First-principles data

ilmenite-type zinc metagermanate by a hybrid's calculation of manganese's light (HSE06 ΔSCF on r²SCAN+U's structure, scaled to measurement) -> Mn²⁺ emission energy 1.93 eV